Computed values

Ca₂Mn₄As₃P (P-3m1, no. 164) by r2SCAN+rVV10 -> computed E_gap 0.27 eV
Ag (Fm-3m) by MS2 -> computed E_gap 0.00 eV; vs measured: band gap 0 eV (a metal, no gap)
HfTiO₄ (Pmc2₁, no. 26) by GGA-PBE -> computed E_gap 2.64 eV; vs measured: HfTiO4 (orthorhombic, Pbcn): optical gap 3.42 eV (nanostructure, nanocrystalline sputtered film, allowed indirect transition, optical transmission)
KMn₃AsS₂ (Immm, no. 71) by r²SCAN -> computed E_gap 1.15 eV
BiTaO₃S (Cmcm, no. 63) by r²SCAN -> computed E_gap 1.15 eV
rutile GeO2 (P42/mnm) by GW (G0W0 from PBE) -> computed E_gap 3.61 eV; vs measured: band gap 4.68 eV (rutile, 10 K, optical absorption)
LiBH4S4 (Pc) by HSE -> computed E_gap 4.87 eV
PbGeO3 (R-3) by DD-r2SCANH with spin-orbit coupling -> computed E_gap 4.93 eV; vs measured: PbGeO3 (phase not stated): optical gap 3.94 eV (powder, nanostructure, flower-like microstructures of nanorods 100-300 nm wide, optical absorption edge)
beta-Mg₂Si, under uniaxial strain of -0.75% in the [110] direction by HSE -> computed E_gap 0.54 eV; vs measured: unstrained Mg2Si (antifluorite, Fm-3m): band gap 0.77 eV (0 K, indirect)
CaMgPt₂ (P6₃/mmc, no. 194) by r²SCAN -> computed E_gap 0.00 eV
GeSiO4 (Cmmm) by HSE06@PBE -> computed E_gap 5.18 eV
Cs₂BeF₄ (Pnma, no. 62) by r²SCAN -> computed E_gap 7.86 eV
RbSrBeF₅ (P3m1, no. 156) by TASK -> computed E_gap 10.61 eV
rock-salt SrS, +0.75% (001) biaxial strain by HSE06@PBE -> computed E_gap 3.48 eV; vs measured: unstrained SrS (Fm-3m): band gap 4.1 eV
CuAuBr4 (P1) by r2SCAN+D4 -> computed E_gap 0.00 eV
CsHTe·H2O (P1) by DD-r2SCANH with spin-orbit coupling -> computed E_gap 4.94 eV
Cd₂SSe (P3m1, no. 156), +2.4% (10-10) biaxial strain by HSE06@PBE -> computed E_gap 1.21 eV
NbSeS₃ (P1, no. 1) by HSE -> computed E_gap 1.00 eV
K₂ZnO₂ (Ibam, no. 72) by an optimally tuned hybrid with spin-orbit coupling -> computed E_gap 4.82 eV
CsVCl₆ (R-3m, no. 166) by r2SCAN+rVV10 -> computed E_gap 0.82 eV
CsBiMgF₆ (F-43m, no. 216) by HSE -> computed E_gap 6.80 eV
CdZnCl₄ (P2/m, no. 10) by r2SCAN+rVV10 -> computed E_gap 4.07 eV
VOBr2 (Imm2) by GGA-PBE -> computed E_gap 1.03 eV
RbNa₂CuCl₄ (Cmcm, no. 63) by HSE -> computed E_gap 4.18 eV